| Formula | Symmetry | System | Functional | Remark | Result | experiment |
|---|---|---|---|---|---|---|
| ordered In0.5Ga0.5N | P3m1, No. 156 | uniaxial [0001] strain of -2% | r2SCANh | - | computed E_g (direct) 1.472 eV; strain energy E_s 4.691 meV atom⁻¹; tension-positive uniaxial stress -5.533 GPa | In0.5Ga0.5N (alloy, wurtzite, P63mc): band gap 1.75 eV (film, 295 K, optical absorption) |
| Sn7C | P-43m, No. 215 | - | DFT (LDA) | - | cell volume per atom 28.2 Å³/atom | - |
| Ni4Pt2Ge | P1, No. 1 | - | DFT (r2SCAN) | - | nickel 3d occupation number per atom 8.8; DOS-weighted average of E − E_F over occupied Ni 3d states -2.02 eV; platinum 5d occupation number per atom 9.0; DOS-weighted average of E − E_F over occupied Pt 5d states -3.91 eV; germanium 4s occupation number per atom 1.5; DOS-weighted average of E − E_F over occupied Ge 4s states -9.85 eV | - |
| Sr2NiCu | P63/mmc | - | r2SCAN+rVV10 | - | computed bandgap in the monolayer limit 0.00 eV | - |
| InP4N7 | Pmn21, No. 31 | absolute temperature 600 K | DFT (r2SCAN) | - | force from third-order IFCs as % of that from second-order IFCs at classical thermal displacements 16; percent 4-phonon contribution to τ⁻¹ of heat-carrying phonons 15; percentage of lattice thermal conductivity from wave-like tunnelling 17 | - |
| HgSnBi2 | Pmmn, No. 59 | - | hybrid DFT (HSE06) | - | computed energy gap including spin-orbit interaction 0.00 eV | - |
| Fdd2 PdF4(110) on a P-3m1 MgAl2C2(0001) substrate | - | - | r2SCAN+rVV10 | - | ideal work of separation 3.64 J/m^2; minimum atom–atom distance between film and substrate 1.68 Å | - |
| Ba2Pd6CuP | R-3m | - | DFT (r2SCAN) | - | 400–700 nm absorption cross section per volume of a sphere in water in the small-particle limit 20 μm²/μm³; 700–1350 nm absorption cross section per volume of a sphere in water in the small-particle limit 5.6 μm²/μm³ | - |
| Sc5Bi3 | Pnma, No. 62 | - | DFT (r2SCAN) | - | total DOS at the Fermi energy calculated with SOC 0.72 per eV per atom | - |
| HgTeO3 | P-1, No. 2 | - | r2SCANh | - | heat of formation -0.80 eV/atom | HgTeO3 (phase not stated): formation enthalpy -441.62 kJ/mol |
| RhPd5Au6 | Immm | - | DFT (r2SCAN) | - | DOS at the Fermi level 0.73 per eV per atom | - |
| WTeS | Cmc21, No. 36 | - | hybrid DFT (HSE06) | - | computed band gap E_g 1.22 eV | - |
| RuVO4 | Cmmm, No. 65 | - | r2SCAN, for the best-conducting or the mean polarisation | above a zero of ε1 at 1.79 eV that is too damped to count | lowest plasmon energy for the most conductive or the average polarisation 10.39 eV | - |
| Ba2SrAs4 | Fdd2 | N on As's site, site 16b at 0.09 0.33 1.0, in the growth that favours it most | r2SCAN+rVV10 with HSE06 band edges | - | formation energy at the VBM for charge state +2 2.24 eV; formation energy at the VBM for charge state +1 2.06 eV; formation energy at the VBM for charge state 0 2.36 eV | - |
| CdBe3S4 | R3m, No. 160 | at 0.5 GPa | DFT-PBEsol | - | wavenumber of the lowest-lying optical phonon at the Brillouin zone centre (negative if imaginary) 55.34 cm-1 | - |
| 51.5Bi2O3–48.5PbO glass (mol%) | - | - | r2SCAN+rVV10 | a learned potential made the glass; the cells have voids; this method failed its lab check; its conductivities tend to be low | κ_AF at 600 K 0.414 W m-1 K-1 | - |